Calculated properties

Q: What does HSE06 give for BaCa2S3 in Immm, orthorhombic?
A: The density is 3.146 g/cm³, the mean distance to the nearest neighbour is 2.831 Å, the lattice constant a is 4.189 Å, the lattice constant b is 5.533 Å, the lattice constant c is 14.28 Å and the mean distance from the Ca site to its 5 nearest neighbours is 2.757 Å.

Q: What does HSE06 give for the V2RhPd2 (001) surface in I4/mmm, tetragonal (9.4 Å film) (remark: doubtful: it includes the strain energy of another functional's geometry)?
A: The surface energy is 1.10 J/m2.

Task: estimate the PBEsol result for Ti4MoAl3 in P4/mmm, tetragonal.
Answer: lowest optical phonon at the zone centre (negative if imaginary) 104.5 cm⁻¹

Q: What does r2SCAN, for the best-conducting or the mean polarisation give for Y2BiO2 in I4/mmm, tetragonal?
A: The energy of the lowest plasmon for the best-conducting or the mean polarisation is 2.32 eV.

Task: estimate the r2SCAN+rVV10 result for La2PtGe in P21/m, monoclinic.
Answer: bulk modulus 75 GPa

Q: What does PET-MAD-S 1.6 (machine-learned potential) give for Ta4ZrC4 in I4/m, tetragonal?
A: The volume is 12.6 Å³/atom.

Q: What does PBEsol give for AgAuAl2O4 in P-6m2 (+3% uniaxial strain along [0001], other dimensions held)?
A: The energy relative to the unstrained cell is 13.87 meV/atom and the uniaxial stress, positive in tension is 13.26 GPa.

Task: estimate the r2SCAN result for Ba8Au2Ga in Cm, monoclinic.
Answer: states at the Fermi level 0.90 per eV per atom

Task: estimate the r2SCAN result for Pd15In4Bi in P4/mmm, tetragonal.
Answer: reflectance (450 nm) 63 %, reflectance (550 nm) 64 %, reflectance (633 nm) 65 % and reflectance (650 nm) 65 %

Task: estimate the r2SCAN+rVV10 result for C9H8BrNO2 in P-1, triclinic.
Answer: electron mass (along [10−1]) 3.3 m_e and electron mass (along b) 6.2 m_e

Task: estimate the r2SCAN result for HfZrAg4 in P4/mmm, tetragonal.
Answer: magnetisation 0.018 T and spin polarisation at Fermi level 3 %

Q: What does r2SCAN+rVV10 give for CaLaAgTe3 in P21/m?
A: The theoretical band gap is 0.89 eV.

Task: estimate the r2SCAN result for Cr2Ir3B5 in Imm2.
Answer: bulk modulus 266 GPa

Q: What does HSE06 give for a H interstitial neighboring a Hf-on-Zr substitution (H_i–Hf_Zr) in monoclinic ZrO2 in P21/c, monoclinic?
A: The transition level above valence band (+1/-1) is 4.00 eV and the transition level below conduction band (+1/-1) is 1.21 eV.

Task: estimate the r2SCAN shifted to the HSE06 gap+SOC result for BaAlPbH in P3m1, trigonal.
Answer: theoretical onset above band gap 0.15 eV, onset of direct absorption at 10 per μm 1.41 eV, direct absorption at 589 nm 36 per μm and efficiency of an ideal solar cell 0.5 μm thick by direct absorption 11.7 %

Task: estimate the HSE06 result for a Rh-on-La substitution (RhLa) in glassy La40O60 (mean over sites) (remark: this method missed its lab check; a learned potential made the glass).
Answer: vertical level above valence band (charge +1 to 0) 2.56 eV, vertical level below conduction band (charge +1 to 0) 2.21 eV, vertical level above valence band (charge 0 to +1) 0.51 eV, vertical level below conduction band (charge 0 to +1) 4.26 eV, vertical level above valence band (charge 0 to -1) 3.42 eV and vertical level below conduction band (charge 0 to -1) 1.39 eV

Task: estimate the HSE06 result for SrLa2SnO6 in R3, rhombohedral (+2% biaxial strain in the (0001) plane) (remark: doubtful).
Answer: hole mass (harmonic mean over directions) 1.558 m_e

Q: What does r2SCAN give for MnHC2O3 in P21/c, monoclinic (at 300 K)?
A: The lattice thermal conductivity is 2.1 W/(m K), the isotopically pure lattice thermal conductivity is 2.1 W/(m K), the lattice thermal conductivity in 100 nm grains is 1.8 W/(m K), the lattice thermal diffusivity is 0.90 mm²/s and the isochoric heat capacity is 2.33 MJ/(m³ K).

Q: What does r2SCAN+rVV10 give for Ca6AsP2I3 in C2/m, monoclinic?
A: The elastic constant (C11) is 78.7 GPa, the elastic constant (C12) is 21.2 GPa, the elastic constant (C13) is 20.0 GPa, the elastic constant (C22) is 78.8 GPa, the elastic constant (C23) is 20.1 GPa and the elastic constant (C33) is 58.9 GPa.

Task: estimate the B3PW91 result for Cs2HfCl6 in Fm-3m, cubic.
Answer: theoretical smallest direct gap 5.903 eV
As measured, it has an optical gap of 5.6 eV (powder, photoluminescence excitation maximum of the intrinsic 375 nm emission).

Task: estimate the HSE06 result for CsKRb2Mg4As4 in I4mm, tetragonal.
Answer: volume 29.2 Å³/atom

Q: What does HSE06 give for KPt4O8 in C2/m, monoclinic?
A: The theoretical band gap is 2.14 eV.

Task: estimate the r2SCAN+rVV10 result for Ti2VSiP5 in P212121, orthorhombic.
Answer: energy of formation -0.80 eV/atom

Task: estimate the r2SCAN result for SrZnF4 in P21/c.
Answer: bulk modulus 77 GPa